First-principles data

r²SCAN run on ScTi2Co2 (P4/mbm) finished: calculated bandgap = 0.00 eV
B3PW91 run on In2Si2S3O3 (P1), -2% uniaxial strain along [001] finished: calculated bandgap = 3.02 eV
HSE06 run on Ba6 Bi3 O1 (Cmc2₁, #36) finished: calculated bandgap = 0.00 eV
N12-SX run on Al1 Ga1 N1 Sb1 (Pmc2₁, #26) finished: calculated bandgap = 0.00 eV
GGA-PBEsol run on CeIrSi (I41md) finished: calculated bandgap = 0.00 eV
HSE06 run on Ba6HfO8 (Fm-3m) finished: calculated bandgap = 3.81 eV
HSE06 run on As1 B4 N1 P2 (P3m1, #156), at 7.5 GPa finished: calculated bandgap = 0.66 eV
HSE06 run on Ag1 Au1 Ca2 Cu2 Si4 (C222, #21) finished: calculated bandgap = 0.00 eV
HSE06 run on Ge1 Ni6 Si1 (P4/mmm, #123), +2% strain along the [100] axis, no transverse cell relaxation finished: calculated bandgap = 0.00 eV
r²SCAN run on Ag5 Ca3 F12 (P6̄2m, #189) finished: calculated bandgap = 0.00 eV
G0W0 with spin-orbit coupling run on α-PbO2-type SnO₂ (Pbcn, #60) finished: calculated bandgap = 3.60 eV [observed: SnO2 (Pbcn): band gap 3.74 eV (film, optical transmission)]
TASK run on Lu1 O6 Ta1 Ti1 (P2₁/c, #14) finished: calculated bandgap = 4.32 eV
r²SCAN run on Lu3 O12 Sb5 (I4̄3m, #217) finished: calculated bandgap = 3.57 eV
HSE06 run on Fr1 I4 Rb3 (Cmmm, #65) finished: calculated bandgap = 4.69 eV
r²SCAN+rVV10 run on Bi1 Ga1 Te1 (Cm, #8) finished: calculated bandgap = 0.35 eV
WC run on Ni4 Sc1 Zn1 (F4̄3m, #216) finished: calculated bandgap = 0.00 eV
HSE06 run on K2SiS4 (C2/c) finished: calculated bandgap = 3.91 eV
rSCAN run on Ni2 P2 Sr1 (I4/mmm, #139), (110) in-plane biaxial strain of +2.4%, no out-of-plane cell relaxation finished: calculated bandgap = 0.00 eV [observed: unstrained Ni2 P2 Sr1 (Immm): band gap 0 eV (a metal, no gap)]
DD-r²SCANH run on Br4 I2 In1 Na1 Sr2 (P1, #1) finished: calculated bandgap = 5.28 eV
r²SCAN run on As2 Ba1 Hf1 O8 (P3̄, #147) finished: calculated bandgap = 4.94 eV
HSE06 run on Gd1 S1 Se1 (P2₁/c, #14) finished: calculated bandgap = 0.00 eV
r²SCAN run on Ir1 Rh1 Ru1 V1 (Pmmm, #47) finished: calculated bandgap = 0.00 eV
OFR2 run on N5 Ta4 Ti1 (P6̄m2, #187) finished: calculated bandgap = 0.00 eV
HSEsol run on Ni2 Pt1 Ru3 (Pmma, #51) finished: calculated bandgap = 0.00 eV
HSE06 run on Al2 Am1 Br8 (P2/c, #13) finished: calculated bandgap = 2.60 eV
HSE06 run on Te4 Ti3 (P6₃/m, #176) finished: calculated bandgap = 0.00 eV
HSE06 run on K2 La1 O4 Pu1 (P2/m, #10) finished: calculated bandgap = 2.64 eV
HSE03 run on Ca1 Se2 (C2/m, #12) finished: calculated bandgap = 0.73 eV
HSE06 run on AuCuSb2 (Amm2) finished: calculated bandgap = 0.00 eV
HSE06 run on Li3AuCdAlAs3 (C2221) finished: calculated bandgap = 0.77 eV
MS2 run on Ga1 Nb1 O4 (I4̄m2, #119) finished: calculated bandgap = 2.18 eV
r²SCAN run on In3 Pd7 (C2/m, #12) finished: calculated bandgap = 0.00 eV